Fr2KCu2Cl6 [C2/m] by HSE => calculated direct gap E_g^dir 0.40 eV
Cs3As2Br9 [P-3m1, no. 164] by HSE => calculated direct gap E_g^dir 2.55 eV
LiCuPaTe3 (lithium copper protactinium telluride) [Cmcm, no. 63] by r2SCAN+rVV10 => calculated direct gap E_g^dir 0.34 eV, calculated band gap with SOC 0.19 eV
C4H12CuN8 [P-1] by r2SCAN+rVV10 => calculated direct gap E_g^dir 1.29 eV
Cu2Ti3P6TeO24 [R3, no. 146] by HSE => calculated direct gap E_g^dir 2.12 eV, calculated band gap with SOC 2.09 eV, calculated minimum direct band gap with spin-orbit coupling 2.09 eV
CeLuCu2O2Te2 [P4mm, no. 99] by HSE => calculated direct gap E_g^dir 2.22 eV
Sr5Ta4O15 (strontium tantalum oxide) [P-3m1, no. 164] by GW (G0W0@r2SCAN) => calculated direct gap E_g^dir 5.20 eV, QP weight at the VBM 0.77, QP renormalization factor Z_CBM 0.82, calculated band gap with SOC 5.04 eV, calculated minimum direct band gap with spin-orbit coupling 5.07 eV; vs experiment: band gap 4.51 eV (powder, optical absorption), band gap 4.75 eV (hexagonal, powder)
FrNiAlF6 (francium nickel aluminum fluoride) [Imma, no. 74] by HSE => calculated direct gap E_g^dir 6.40 eV, calculated band gap with SOC 6.33 eV